| Crystal | Symmetry | Case | Method | Remark | Result | expt. |
|---|---|---|---|---|---|---|
| orthorhombic copper germanium sulfide | No. 44 | - | r²SCAN | - | pressure derivative of the highest mode frequency 6.5 cm-1/GPa; γi of the highest-frequency mode 1.34; min. Grüneisen γ (modes ≥ 50 cm-1) -0.9; bulk modulus of elasticity 82 GPa | - |
| triclinic C26H18Br2N2Ni | No. 2 | - | HSE | - | calculated energy band gap 3.52 eV | - |
| InO(OH) | Pmn21 | - | r²SCAN | - | modulus of the hydrogen nuclear quadrupole coupling e²Qq/h 0.145 MHz; highest H NQR frequency 0.111 MHz | - |
| tetragonal cerium oxytelluride | No. 139 | - | r²SCAN | - | percentage lattice strain Δa/a at 1% volume dilatation 0.27; percentage lattice strain Δc/c at 1% volume dilatation 0.46 | - |
| orthorhombic Sr2Si2O5(OH)2·H2O | No. 43 | T/K = 300 | r²SCAN | - | frequency at 50% cumulative lattice thermal conductivity for 100 nm grains 62 cm^-1; frequency at 90% cumulative lattice thermal conductivity for 100 nm grains 188 cm^-1 | - |
| FrPtH | Cmcm | - | B1WC | - | cell volume per atom 25.9 Å^3/atom | - |
| monoclinic Ag4SbSe4 | No. 12 | - | r2SCAN+rVV10 | - | modulus of rigidity (G) 14.2 GPa; modulus of elasticity 35.1 GPa; Poisson's ratio (μ) 0.24; mass density 7.21 g/cm3; bulk modulus B 18.0 GPa; universal anisotropy factor AU 5.0 | - |
| hexagonal Ag3ScF6 | No. 182 | - | r²SCAN | - | E_f -2.36 eV atom⁻¹ | - |
| rhombohedral Y2SiS | No. 166 | - | r2SCAN+rVV10 | - | calculated energy band gap 0.00 eV | - |
| hexagonal Ba4Mg2RhCu | No. 187 | - | r2SCAN+rVV10 | - | elastic modulus c11 24.2 GPa; elastic modulus c12 23.3 GPa; elastic modulus c13 7.4 GPa; elastic modulus c33 19.5 GPa; elastic modulus c44 3.2 GPa | - |
| RhSe2 | Pnma | - | GGA-PBEsol | - | critical temperature Tc (Coulomb pseudopotential μ* = 0.10) 0.00 K; critical temperature Tc (Coulomb pseudopotential μ* = 0.16) 0.00 K | - |
| perovskite rubidium manganese fluoride | - | - | HSE | - | optical dielectric constant 2.26; refractive index (RI) 1.50; birefringence 0.000; reflectance R (hν < Eg) 0.041; electronic polarizability αe 5.40 Å³ per formula unit | electronic permittivity 2.09 (single crystal, infrared reflectivity at room temperature), refractive index 1.478 (at 589 nm) |
| monoclinic AgBSeS | No. 9 | - | r²SCAN | - | directionally averaged hole effective mass (harmonic mean) 0.732 mₑ; Γ-point frequency of the computational cell's topmost phonon branch 776.3 cm^-1; enthalpy of mixing ΔH_mix from the C2/c end members AgBS2 and AgBSe2 0.571 meV per atom | - |
| trigonal CaZn2P2 | No. 164 | p-type conduction | HSE06 + SOC | - | Seebeck coefficient at 300 K and a carrier concentration of 1e+18 cm⁻³ 438 uV/K; Seebeck coefficient at 300 K and a carrier concentration of 1e+19 cm⁻³ 251 uV/K; Seebeck coefficient at 300 K and a carrier concentration of 1e+20 cm⁻³ 108 uV/K; Seebeck coefficient at 300 K and a carrier concentration of 1e+21 cm⁻³ 31 uV/K | - |
| Ba2LaRuO6 | P-1 | at 4 GPa | r²SCAN | not the ground state | largest single-site spin moment (m_max) 1.802 Bohr magnetons | Ba2LaRuO6 (P-1) at ambient pressure: ordered moment 1.96 μB (powder, for Ru, neutron diffraction) |
| orthorhombic lanthanum hafnate | No. 36 | - | r²SCAN | - | shortest Hf–O bond length 2.01 angstrom; shortest La–O bond length 2.37 angstrom | - |
| Cs5PuO6 | C2/m | - | r2SCAN+U | - | local magnetic moment on Pu 1.30 Bohr magnetons | - |
| orthorhombic BaCe2NpN5 | No. 71 | - | r²SCAN | - | cell volume per atom 16.7 Å^3/atom | - |
| monoclinic barium tetrachloroaluminate | No. 13 | - | r2SCAN+rVV10 | - | Ba 5p electron count per atom (filled states) 6.0; mean energy of the filled barium 5p states measured from the valence band edge -10.53 eV; Al 3p electron count per atom (filled states) 1.5; Cl 3p electron count per atom (filled states) 5.5; mean energy of the filled chlorine 3p states measured from the valence band edge -1.29 eV | - |
| rhombohedral ScTiN2 | No. 166 | - | the RPA on a second structure type (on r2SCAN's orbitals) | - | chalcopyrite-phase relative energy from the random phase approximation (RPA) 415 meV per atom; absolute value of ΔE_RPA relative to the chalcopyrite-type structure 415 meV per atom | - |
| alpha-aluminum oxide | - | Ca_{Al}–V_{Al} complex | PBE0 | Ca_Al–v_Al(-4) may not be converged; Ca_Al–v_Al can rearrange into a lower defect | ε(4-/3-) − Ev 3.12 eV | - |
| monoclinic HgAl2Cl8 | No. 15 | - | HSE | - | calculated energy band gap 3.95 eV | - |
| hexagonal Y3CuGeSe7 | No. 173 | point defect V_{Se}, 6c site at fractional coordinates (0.09, 0.57, 0.75), growth optimized for forming this defect | r2SCAN with HSE06 band edges | further charges may be stable | defect formation energy at the valence band maximum (q = +2) 0.12 eV; defect formation energy at the valence band maximum (q = +1) 0.97 eV; defect formation energy at the valence band maximum (q = 0) 1.28 eV | - |
| orthorhombic YCu2 | No. 74 | - | GGA-PBEsol | - | length of lattice vector a 4.226 angstrom; b 6.722 angstrom; unit-cell edge length c 7.243 angstrom | a = 4.308, b = 6.891, c = 7.303 Å (diffraction, on the paper's own axes) |
| hcp Hf | P63/mmc | - | PBEsol + SOC | - | λ 0.42; relative contribution of the three lowest phonon branches to λ 61 %; Tc 0.28 K; superconducting critical temperature Tc (anisotropic calculation) 0.32 K; superconducting transition temperature from the McMillan formula 0.32 K; Allen-Dynes superconducting critical temperature 0.33 K | electron–phonon coupling constant 0.34 (empirical, from tunnelling, Tc and specific heat), superconducting temperature 0.13 K (crystalline bulk element, uncharged) |
| wurtzite CdS | P63mc | holes | r2SCAN + SOC | - | maximum power factor per unit relaxation time (PF/τ) at 300 K 11 ×10¹⁰ W/(m K² s); maximum power factor per unit relaxation time (PF/τ) at 600 K 34 ×10¹⁰ W/(m K² s); maximum power factor per unit relaxation time (PF/τ) at 900 K 58 ×10¹⁰ W/(m K² s) | - |
| SrAgSeF | P4/nmm | holes | r2SCAN + SOC | - | Seebeck coefficient at 600 K and a carrier concentration of 1e+18 cm⁻³ 658 uV/K; Seebeck coefficient at 600 K and a carrier concentration of 1e+19 cm⁻³ 461 uV/K; Seebeck coefficient at 600 K and a carrier concentration of 1e+20 cm⁻³ 270 uV/K; Seebeck coefficient at 600 K and a carrier concentration of 1e+21 cm⁻³ 113 uV/K | - |
| tetragonal Cu2CdO4 | No. 141 | - | r²SCAN | - | cell volume per atom 12.2 Å^3/atom | - |
| monoclinic K2PbMgO4 | No. 10 | - | r2SCAN shifted to the HSE06 gap | - | long-wavelength limit of the optical refractive index n∞ 1.93; optical dielectric constant 3.71; real refractive index (589 nm) 1.99; long-wavelength birefringence 0.151; optical anisotropy Δn (589 nm) 0.176; Abbe's number 17 | - |
| orthorhombic UMnAl2 | No. 63 | - | r²SCAN | - | real part of the relative permittivity at 633 nm 9.1; ε2 at 633 nm 24 | - |
| tetragonal SiB39P40 | No. 81 | - | r2SCAN+rVV10 | - | cell volume per atom 11.8 Å^3/atom | - |
| tetragonal cobalt thiogallate | No. 121 | T/K = 300 | r²SCAN | - | a-axis lattice thermal conductivity 18 W/m·K; b-axis lattice thermal conductivity 18 W/m·K; c-axis lattice thermal conductivity 17 W/m·K | - |